{"compound": "rocksalt barium sulphide", "space_group": "Fm-3m, cubic", "method": "r2SCAN", "density [g/cm^3]": 4.24, "energy of cohesion [eV per atom]": 4.92, "experiment": "density 4.25 g/cm³, cohesive energy 218 kcal/mol, or 4.73 eV per atom"}
{"compound": "Fe₂TlNaO₆", "space_group": "P2₁/m, monoclinic", "method": "r2SCAN+U", "density [g/cm^3]": 6.79, "Fermi-level density of states [per eV per atom]": 0.133}
{"compound": "potassium uranate (K₂UO₄)", "space_group": "I4/mmm, tetragonal", "method": "r2SCAN+rVV10", "density [g/cm^3]": 5.15, "energy above the lowest-energy combination of other phases [meV per atom]": -62, "energy of cohesion [eV per atom]": 5.62}
{"compound": "tin diiodide (SnI₂)", "space_group": "P-3m1, trigonal", "method": "r2SCAN+rVV10", "density [g/cm^3]": 5.07, "energy of cohesion [eV per atom]": 2.65, "experiment": "SnI2 (C2/m): density 5.28 g/cm³ (298 K), cohesive energy 168 kcal/mol (298 K)"}
{"compound": "CoMnF5", "space_group": "C2/c", "method": "r2SCAN+U", "density [g/cm^3]": 3.89, "energy above the lowest-energy combination of other phases [meV per atom]": 91}
{"compound": "Zr₅Si₃", "space_group": "I4/mcm, tetragonal", "method": "r2SCAN", "density [g/cm^3]": 5.91, "energy above the lowest-energy combination of other phases [meV per atom]": 68, "energy of cohesion [eV per atom]": 6.13, "Fermi-level density of states [per eV per atom]": 0.49, "experiment": "Zr5Si3 (P63/mcm): density 6.04 g/cm³ (X-ray)"}
{"compound": "Nd₃GdB₄O₁₂", "space_group": "P1, triclinic", "method": "r2SCAN", "density [g/cm^3]": 5.76, "energy above the lowest-energy combination of other phases [meV per atom]": 12}
{"compound": "FeNa₄O₃", "space_group": "Cm, monoclinic", "method": "r2SCAN", "density [g/cm^3]": 2.97, "energy above the lowest-energy combination of other phases [meV per atom]": 84, "energy of cohesion [eV per atom]": 3.59, "experiment": "FeNa4O3 (Cc): density 2.75 g/cm³ (single crystal)"}
{"compound": "CuK₄O₄", "space_group": "P-42₁c, tetragonal", "method": "r2SCAN", "density [g/cm^3]": 2.92, "energy above the lowest-energy combination of other phases [meV per atom]": 126, "energy of cohesion [eV per atom]": 3.17}
{"compound": "Ni₃O₅B", "space_group": "P2/m, monoclinic", "method": "r2SCAN", "density [g/cm^3]": 5.47, "energy above the lowest-energy combination of other phases [meV per atom]": -26, "energy of cohesion [eV per atom]": 5.40, "Fermi-level density of states [per eV per atom]": 0.18}
{"compound": "K2S2O7", "space_group": "C2", "method": "PBE", "density [g/cm^3]": 1.96, "energy above the lowest-energy combination of other phases [meV per atom]": 24, "energy of cohesion [eV per atom]": 4.34, "experiment": "K2S2O7 (C2/c): density 2.512 g/cm³ (298 K)"}
{"compound": "Ca₄Se₃O", "space_group": "Pm-3m, cubic", "method": "PBEsol", "density [g/cm^3]": 3.735, "average nearest-neighbor distance [angstrom]": 2.842, "length of lattice vector a [angstrom]": 5.685, "average distance between O and its 6 nearest neighbours [angstrom]": 2.842, "average distance between Se and its 6 nearest neighbours [angstrom]": 2.842}
{"compound": "beta-nickel(III) oxyhydroxide", "method": "r2SCAN+U", "density [g/cm^3]": 4.55, "energy above the lowest-energy combination of other phases [meV per atom]": 26, "experiment": "NiO(OH) (β): density 4.6 g/cm³"}
{"compound": "Ti5O8", "space_group": "C2/m", "method": "r2SCAN", "density [g/cm^3]": 4.45, "energy of cohesion [eV per atom]": 6.73, "Fermi-level density of states [per eV per atom]": 0.324}
{"compound": "SnMnCa", "space_group": "P-62m, hexagonal", "method": "r2SCAN", "density [g/cm^3]": 4.82, "energy above the lowest-energy combination of other phases [meV per atom]": 59, "energy of cohesion [eV per atom]": 3.34, "Fermi-level density of states [per eV per atom]": 0.06}
{"compound": "delta′-strontium metasilicate", "method": "r2SCAN", "density [g/cm^3]": 3.98, "energy above the lowest-energy combination of other phases [meV per atom]": 26, "energy of cohesion [eV per atom]": 6.24, "experiment": "SrSiO3 (hexagonal SrSiO3): density 3.65 g/cm³ (single crystal)"}
{"compound": "LiAg2BiNiO5", "space_group": "C2/m", "method": "r2SCAN+U", "density [g/cm^3]": 7.05, "energy above the lowest-energy combination of other phases [meV per atom]": 5}
{"compound": "PdRb₃F₅", "space_group": "P4/mbm, tetragonal", "method": "r2SCAN", "density [g/cm^3]": 4.32, "energy above the lowest-energy combination of other phases [meV per atom]": 8, "energy of cohesion [eV per atom]": 3.67}
{"compound": "ReK₂NCl₄", "space_group": "P4mm, tetragonal", "method": "rev-vdW-DF2", "density [g/cm^3]": 3.46, "energy above the lowest-energy combination of other phases [meV per atom]": 63}
{"compound": "Ni3Sn-type Rh₃Mo", "method": "PBEsol", "density [g/cm^3]": 12.18, "average nearest-neighbor distance [angstrom]": 2.668, "length of lattice vector a [angstrom]": 5.431, "c-axis length [angstrom]": 4.318, "average Rh-site bond length (12 nearest neighbors) [angstrom]": 2.692, "experiment": "a = 5.456, c = 4.35 Å (diffraction)"}
{"compound": "manganese diiodide (MnI₂)", "space_group": "P4₂/nmc, tetragonal", "method": "r2SCAN+U+rVV10", "density [g/cm^3]": 4.41, "energy above the lowest-energy combination of other phases [meV per atom]": 57, "experiment": "MnI2 (P-3m1): density 5.01 g/cm³"}
{"compound": "Bi₂LaLiCs₂", "space_group": "P3m1, trigonal", "method": "r2SCAN", "density [g/cm^3]": 4.48, "energy above the lowest-energy combination of other phases [meV per atom]": 91, "energy of cohesion [eV per atom]": 2.63, "Fermi-level density of states [per eV per atom]": 0.19}
{"compound": "sulvanite (VCu₃S₄)", "method": "r2SCAN", "density [g/cm^3]": 3.95, "energy above the lowest-energy combination of other phases [meV per atom]": -122, "energy of cohesion [eV per atom]": 4.24, "experiment": "density 3.86 g/cm³ (sulvanite)"}
{"compound": "beta-Bi₂Pd", "method": "r2SCAN+rVV10", "density [g/cm^3]": 11.79, "energy above the lowest-energy combination of other phases [meV per atom]": 40, "energy of cohesion [eV per atom]": 3.35, "Fermi-level density of states [per eV per atom]": 0.42, "experiment": "density 11.87 g/cm³ (β, X-ray density)"}
{"compound": "silver orthoborate-I", "method": "PBE", "density [g/cm^3]": 6.47, "energy above the lowest-energy combination of other phases [meV per atom]": 71, "energy of cohesion [eV per atom]": 4.15, "Fermi-level density of states [per eV per atom]": 0.17}
{"compound": "WMnNiO₆", "space_group": "P4₂nm, tetragonal", "method": "r2SCAN+U", "density [g/cm^3]": 7.10}
{"compound": "BaTeO3", "space_group": "P21/m", "method": "r2SCAN", "density [g/cm^3]": 5.54, "energy above the lowest-energy combination of other phases [meV per atom]": -27, "energy of cohesion [eV per atom]": 4.66}
{"compound": "NaB₃CN₂", "space_group": "Cmcm, orthorhombic", "method": "r2SCAN", "density [g/cm^3]": 2.03, "energy of cohesion [eV per atom]": 6.15}
{"compound": "vanadyl trifluoride (VOF₃)", "space_group": "P2₁/c, monoclinic", "method": "r2SCAN+rVV10", "density [g/cm^3]": 3.25, "energy above the lowest-energy combination of other phases [meV per atom]": -48, "energy of cohesion [eV per atom]": 4.98, "experiment": "VOF3 (phase not stated): density 2.459 g/cm³ (293 K, pycnometry)"}
{"compound": "Zn₅Ir₂Ni", "space_group": "Pbam, orthorhombic", "method": "r2SCAN+rVV10", "density [g/cm^3]": 12.33, "energy above the lowest-energy combination of other phases [meV per atom]": 19, "energy of cohesion [eV per atom]": 3.82, "Fermi-level density of states [per eV per atom]": 0.29}
{"compound": "AgYSe2", "space_group": "P-3m1", "method": "PBEsol", "density [g/cm^3]": 6.43, "experiment": "AgYSe2 (orthorhombic, AgErSe2 type, P212121): density 5.79 g/cm³ (X-ray density)"}
{"compound": "Ti2Te", "space_group": "C2/m", "method": "PBEsol", "density [g/cm^3]": 6.27, "Fermi-level density of states [per eV per atom]": 0.78}